DFT results

| compound | space group | method | remark | result | experiment |
|---|---|---|---|---|---|
| Fe3PtB | Pm-3m | r²SCAN | - | maximum local magnetic moment 2.68 Bohr magnetons; magnetization 1.67 T; magnitude of the spin polarization at the Fermi level 45 %; lowest energy among non-FM spin configurations, referenced to FM 112 meV per magnetic atom | - |
| NaFeO3 | Pm-3m | r²SCAN | - | maximum local magnetic moment 2.75 Bohr magnetons; magnetization 0.96 T; magnitude of the spin polarization at the Fermi level 46 %; lowest energy among non-FM spin configurations, referenced to FM 125 meV per magnetic atom | - |
| K2Mn3CuP3 | P4/nmm | r²SCAN | - | maximum local magnetic moment 3.83 Bohr magnetons; magnetization 0.00 T | - |
| Li2FeTiO4 | Cm | r2SCAN+U | - | maximum local magnetic moment 3.39 Bohr magnetons; magnetization 0.00 T; lowest energy among non-FM spin configurations, referenced to FM -58 meV per magnetic atom | - |
| NiCrO3 | R3c | r2SCAN+U+rVV10 | - | maximum local magnetic moment 2.22 Bohr magnetons; magnetization 1.00 T; magnitude of the spin polarization at the Fermi level 100 %; lowest energy among non-FM spin configurations, referenced to FM 43 meV per magnetic atom | - |
| B20 MnSi | P2_13 | GGA-PBE | - | maximum local magnetic moment 0.99 Bohr magnetons; magnetization 0.50 T; magnitude of the spin polarization at the Fermi level 65 %; lowest energy among non-FM spin configurations, referenced to FM 27 meV per magnetic atom | ordered moment 0.4 μB (cubic B20, for Mn, 0 K), saturation magnetisation 0.188 T (field-induced saturation, low temperature) |
| CsMnIO6 | P312 | r2SCAN+rVV10 | - | maximum local magnetic moment 2.48 Bohr magnetons; magnetization 0.00 T; lowest energy among non-FM spin configurations, referenced to FM -4 meV per magnetic atom | - |
| CoAl2CrO6 | R3 | r2SCAN+U | - | maximum local magnetic moment 2.42 Bohr magnetons; magnetization 0.00 T; lowest energy among non-FM spin configurations, referenced to FM -1 meV per magnetic atom | - |
| NaOs2Cl6 | C2/m | r²SCAN | - | maximum local magnetic moment 0.36 Bohr magnetons; magnetization 0.00 T; lowest energy among non-FM spin configurations, referenced to FM 0.0 meV per magnetic atom | - |
| Rb2NaMoF6 | Fm-3m | GGA-PBE | - | maximum local magnetic moment 1.69 Bohr magnetons; magnetization 0.00 T; lowest energy among non-FM spin configurations, referenced to FM -1 meV per magnetic atom | - |
| Cu3O4 | C2/m | r2SCAN+rVV10 | - | maximum local magnetic moment 0.86 Bohr magnetons; magnetization 0.00 T | - |
| Li2CoGeS4 | Pc | r²SCAN | - | maximum local magnetic moment 2.35 Bohr magnetons; magnetization 0.00 T; lowest energy among non-FM spin configurations, referenced to FM -1 meV per magnetic atom | - |
| Li4RuOsO7 | P1 | r²SCAN | - | maximum local magnetic moment 1.25 Bohr magnetons; magnetization 0.00 T | - |
| kagome FeSn | P6/mmm | GGA-PBE | - | maximum local magnetic moment 1.99 Bohr magnetons; magnetization 0.00 T; magnitude of the spin polarization at the Fermi level 0.0 %; lowest energy among non-FM spin configurations, referenced to FM -8 meV per magnetic atom | ordered moment 1.55 μB (for Fe, 4.2 K) |
| Pr8Mn7O24 | P-1 | r2SCAN+U | 4f moments left out | maximum local magnetic moment 3.38 Bohr magnetons; magnetization 0.63 T; magnitude of the spin polarization at the Fermi level 100 %; lowest energy among non-FM spin configurations, referenced to FM 35.3 meV per magnetic atom | - |
| La8Fe2As9 | C2/m | r²SCAN | - | maximum local magnetic moment 3.08 Bohr magnetons; magnetization 0.00 T; magnitude of the spin polarization at the Fermi level 0.0 %; lowest energy among non-FM spin configurations, referenced to FM -35 meV per magnetic atom | - |
| VNBr2 | Pmmn | r2SCAN+rVV10 | - | maximum local magnetic moment 1.77 Bohr magnetons; magnetization 0.00 T; lowest energy among non-FM spin configurations, referenced to FM -166 meV per magnetic atom | - |
| Na5CoO4 | C2 | r²SCAN | - | maximum local magnetic moment 2.68 Bohr magnetons; magnetization 0.00 T; lowest energy among non-FM spin configurations, referenced to FM -1 meV per magnetic atom | - |
| Mn2Rh3TiTe3 | Imm2 | r2SCAN+rVV10 | - | maximum local magnetic moment 4.19 Bohr magnetons; magnetization 0.61 T; magnitude of the spin polarization at the Fermi level 99 %; lowest energy among non-FM spin configurations, referenced to FM 16 meV per magnetic atom | - |
| AgBi2MgO6 | R3 | r²SCAN | the magnetic order is undecided | maximum local magnetic moment 0.13 Bohr magnetons; magnetization 0.07 T; magnitude of the spin polarization at the Fermi level 72 %; lowest energy among non-FM spin configurations, referenced to FM 4 meV per magnetic atom | - |
| NiFeN | P4/mmm | r²SCAN | the magnetic order is undecided | maximum local magnetic moment 2.65 Bohr magnetons; magnetization 1.15 T; magnitude of the spin polarization at the Fermi level 24 %; lowest energy among non-FM spin configurations, referenced to FM 2 meV per magnetic atom | - |
| Rb7V2I5Br6 | C2/m | r2SCAN+U | - | maximum local magnetic moment 2.49 Bohr magnetons; magnetization 0.00 T; lowest energy among non-FM spin configurations, referenced to FM -152 meV per magnetic atom | - |
| Mn4Al11 | P-1 | GGA-PBE | - | maximum local magnetic moment 1.15 Bohr magnetons; magnetization 0.00 T; lowest energy among non-FM spin configurations, referenced to FM -5 meV per magnetic atom | - |
| MnFeCoRh | F-43m | GGA-PBE | - | maximum local magnetic moment 3.35 Bohr magnetons; magnetization 2.02 T; magnitude of the spin polarization at the Fermi level 45 %; lowest energy among non-FM spin configurations, referenced to FM 81 meV per magnetic atom | - |
| ZrMoF6 | Fm-3m | r²SCAN | - | maximum local magnetic moment 1.45 Bohr magnetons; magnetization 0.16 T; magnitude of the spin polarization at the Fermi level 100 %; lowest energy among non-FM spin configurations, referenced to FM 141 meV per magnetic atom | - |
| Rb3Mn2Fe2S6 | C2/m | r²SCAN | - | maximum local magnetic moment 4.06 Bohr magnetons; magnetization 0.00 T; lowest energy among non-FM spin configurations, referenced to FM -209 meV per magnetic atom | - |
| CsNi8Bi8 | P4/m | r2SCAN+rVV10 | the magnetic order is undecided | maximum local magnetic moment 0.42 Bohr magnetons | - |
| Mn2PdBi2 | P63mc | r²SCAN | - | maximum local magnetic moment 4.28 Bohr magnetons; magnetization 0.85 T; magnitude of the spin polarization at the Fermi level 30 %; lowest energy among non-FM spin configurations, referenced to FM 67 meV per magnetic atom | - |
| TlBa2RuO6 | C2/m | r²SCAN | - | maximum local magnetic moment 1.58 Bohr magnetons; magnetization 0.00 T; lowest energy among non-FM spin configurations, referenced to FM -12 meV per magnetic atom | - |
| SrRu2O6 | P-31m | HSE | - | maximum local magnetic moment 1.56 Bohr magnetons; magnetization 0.00 T; lowest energy among non-FM spin configurations, referenced to FM -128 meV per magnetic atom | ordered moment 1.4 μB (for Ru, roughly) |
| Cd3MnTe4 | I-42m | r2SCAN+rVV10 | - | maximum local magnetic moment 4.38 Bohr magnetons; magnetization 0.00 T; lowest energy among non-FM spin configurations, referenced to FM -8 meV per magnetic atom | - |
| Na2EuS2 | P-3m1 | r2SCAN+rVV10 | - | maximum local magnetic moment 6.86 Bohr magnetons; magnetization 0.69 T; lowest energy among non-FM spin configurations, referenced to FM 0.0 meV per magnetic atom | - |